Computed values

| Crystal | Symmetry | System | Theory | Remark | Result | experiment |
|---|---|---|---|---|---|---|
| hexagonal ZnCuRh₂Ca₄ | P-6m2, no. 187 | - | r2SCAN+rVV10 | - | states at the Fermi level 0.66 per eV per atom | - |
| hexagonal Ni₃MgB₂ | P6₄22, no. 181 | - | r²SCAN | - | quadrupole coupling size (B) 0.631 MHz; highest NQR line (B) 0.352 MHz | - |
| tetragonal Al₄Pd₈Y | I4/mmm, no. 139 | - | r²SCAN | - | shear modulus 53.9 GPa; Young's modulus 144 GPa; Poisson ratio 0.34; density 8.56 g/cm³; hydrostatic bulk modulus 150 GPa; universal anisotropy index 0.47 | - |
| monoclinic HfSc₅ | C2/m, no. 12 | - | r²SCAN | - | electrons outside the atoms per formula unit 0.30 | - |
| tetragonal V₂CuK₂O₈ | P4bm, no. 100 | - | r2SCAN+U | - | largest atomic moment 1.11 μB; magnetisation 0.00 T; lead of parallel spins over the best other order -2 meV per magnetic atom | - |
| monoclinic TlCs₃Ge₂O₇ | C2/c, no. 15 | - | r²SCAN | - | volume 21 Å³/atom | - |
| GdFeO3-type SrRuO₃(100)/rhombohedral BiFeO₃(11-20) stack | - | - | r2SCAN+rVV10 | - | shortest distance across 1.89 Å | - |
| orthorhombic Sn₂Ga₂Mg₅ | Cmce, no. 64 | - | r²SCAN | - | states at the Fermi level per eV per atom of its element (Ga 4s) 0.070; states at the Fermi level per eV per atom of its element (Ga 4p) 0.70; states at the Fermi level per eV per atom of its element (Sn 5s) 0.055; states at the Fermi level per eV per atom of its element (Sn 5p) 0.54 | - |
| trigonal Sn₂Ca₆O | P-3m1, no. 164 | - | MACE-MPA-0 (machine-learned potential) | - | shear modulus (Hill average) 25.07 GPa; Young's modulus (Hill average) 61.80 GPa; elastic constant C11 84.43 GPa; elastic constant C12 26.39 GPa; elastic constant C13 14.63 GPa; elastic constant C33 70.18 GPa | - |
| triclinic C₁₆H₁₂F₆N₂O₂Pd | P-1, no. 2 | - | r2SCAN+rVV10 | - | mean Bader charge (N) -1.24 e; mean Bader charge (H) 0.07 e; mean Bader charge (Pd) 0.92 e; mean Bader charge (C) 0.44 e; mean Bader charge (O) -1.14 e; mean Bader charge (F) -0.68 e | - |
| orthorhombic NiNbGe | Pnma, no. 62 | - | r2SCAN-L | - | density of states within about 0.4 eV of the Fermi level 0.621 states/eV per atom | - |
| Sr4Al6MoO16 | I-4m2 | electrons | HSE06+SOC | The electrons are so heavy that they may hop rather than move in bands, which the calculation assumes | Seebeck coefficient at 300 K (doping 1e+18 per cm³) -688 μV/K; Seebeck coefficient at 300 K (doping 1e+19 per cm³) -490 μV/K; Seebeck coefficient at 300 K (doping 1e+20 per cm³) -293 μV/K; Seebeck coefficient at 300 K (doping 1e+21 per cm³) -98 μV/K | - |
| C14H16CoN6O4S2 | P-1 | - | r2SCAN+rVV10 | - | elastic constant (C45) 0.8 GPa; elastic constant (C46) 3.2 GPa; elastic constant (C56) -0.8 GPa | - |
| tetragonal Al₂SiTe | I-42d, no. 122 | - | r2SCAN+rVV10 | - | hole mass (in the ab plane) 0.38 m_e; hole mass (along c) 0.55 m_e | - |
| CaSiTeO6 | P312 | - | r²SCAN | - | static dielectric constant 9 | - |
| hexagonal YSi₂(10-10)/monoclinic HfO₂(111) stack | - | - | r2SCAN+rVV10 | - | shortest distance across 1.74 Å; interface dipole 0.71 eV | - |
| tetragonal Ca₃BaSe₄ | I4/mmm, no. 139 | - | PBEsol+D3 | doubtful: it includes the strain energy of another functional's geometry | formation energy -2.1 eV/atom | - |
| tetragonal V₂ThHgO₈ | I-4m2, no. 119 | - | r²SCAN | - | density 6.44 g/cm³; energy above competing phases -15 meV/atom; cohesive energy 5.82 eV/atom | - |
| tetragonal NbFeO₄ | I-4m2, no. 119 | - | r2SCAN+U | - | calculated least direct gap 1.93 eV | NbFeO4 (alloy, Pbcn): band gap 2.08 eV (photoelectrochemical spectral response) |
| orthorhombic SnAuCa | Imm2, no. 44 | - | PBEsol+SOC | - | superconducting temperature at other mu star (0.10) 0.00 K; superconducting temperature at other mu star (0.16) 0.00 K | - |
| cubic ZnNiCoTi | F-43m, no. 216 | - | PET-OMat-S (machine-learned potential) | - | bulk modulus 160 GPa | - |
| monoclinic In₃GaN₂Sb₂ | Pm, no. 6 | - | r2SCAN+rVV10 | - | volume 21 Å³/atom | - |
| tetragonal ZrH₂(112)/orthorhombic BaMgF₄(010) stack | - | - | r2SCAN+rVV10 | - | shortest distance across 2.24 Å; interface dipole 1.10 eV | - |
| BaTe2F10 | C2/c | - | r2SCAN+rVV10 shifted to the HSE06 gap | - | onset of direct absorption at 1 per μm 6.69 eV; calculated onset above band gap 0.14 eV; onset of direct absorption at 10 per μm 6.77 eV; direct absorption at 589 nm 0.00 per μm; efficiency of an ideal solar cell 0.5 μm thick by direct absorption 0.0 % | - |
| orthorhombic Sn₂Mg₃CuS₈ | Imm2, no. 44 | - | r²SCAN | - | highest phonon frequency 426 cm-1; mean phonon frequency 213 cm-1; Debye temperature of the mean phonon frequency 410 K; widest phonon gap 9 cm-1; zero point energy 39.7 meV/atom; isochoric specific heat at 298 K 0.501 J/(g K) | - |
| α-quartz SiO₂ | P3₂21, no. 154 | P_{Si}-B_{Si} complex | PBE0 | - | transition level above valence band (+1/0) 1.12 eV | - |
| rhombohedral LaHBrF | R-3m, no. 166 | - | an estimate of Ce³⁺'s light (PBEsol ΔSCF and a learned potential's force constants) | - | estimated Stokes shift of Ce³⁺ 0.59 eV; estimated width of each of Ce³⁺'s two emission bands at 300 K 365 meV | - |
| Ir(111) on top of MgCO₃(10−14) | - | - | r2SCAN+rVV10 | this method failed a lab check: a work of adhesion's change between two substrates | work of separation 0.570 J/m²; work of adhesion (at most twice the metal's surface energy) 0.565 J/m²; contact angle 144 degrees | - |
| orthorhombic CuLuSrS₃ | Cmcm, no. 63 | point defect V_{Sr} | r2SCAN with HSE06 band edges | further charges may be stable | transition level above valence band (-1/-2) 0.44 eV; transition level below conduction band (-1/-2) 1.83 eV | - |
| tetragonal CaFr₂H₄ | I4/mmm, no. 139 | - | PBEsol | - | electron effective mass 0.50 m_e | - |
| SrZnO2 | R-3m | +1% biaxial strain in the (10-10) plane | PBEsol | - | lowest optical phonon at the zone centre (negative if imaginary) 116.4 cm⁻¹; mean electronic relative permittivity 3.439; long-wavelength refractive index (mean over directions) 1.855 | - |
| cubic FeSrO₃ | - | uniaxial strain ∥ [001]: +1.5% | MACE-MPA-0 (machine-learned potential) | - | lowest optical phonon at the zone centre (negative if imaginary) 124.5 cm⁻¹ | - |